Computed values

Crystal  Symmetry  Method  Formation enthalpy [eV atom⁻¹]  measured
ThAcPTe  R3m  DFT-r2SCAN  -1.68  -
Al2Be2Li3F13  P312  DFT-r2SCAN  -3.49  -
CsAuS3  C2/m  r²SCAN+rVV10  -0.54  -
HfNbCN  P3m1  PET-MAD-S 1.6 (machine-learned potential)  -1.25  -
PbHg4Mg3  Im-3m  DFT-r2SCAN  -0.08  -
BaGe3Se6  P1  r²SCAN+rVV10  -0.71  -
Pd5Sn3  P63/mcm  DFT-r2SCAN  -0.43  -
InPd5P  P4/mmm  DFT-r2SCAN  -0.60  -
CuCaN  I4/mmm  DFT-r2SCAN  -0.65  -
Ba2ClF3  Pn-3m  DFT (LDA)  -3.57  -
Mg3Li3Ge2Si  P-62m  DFT-PBE  -0.26  -
Bi4GeTe7  P3m1  r²SCAN+rVV10  -0.22  Bi4GeTe7 (P-3m1): formation enthalpy -231.7 kJ/mol, or -0.2001 eV/atom (powder, 298 K, EMF of concentration cells)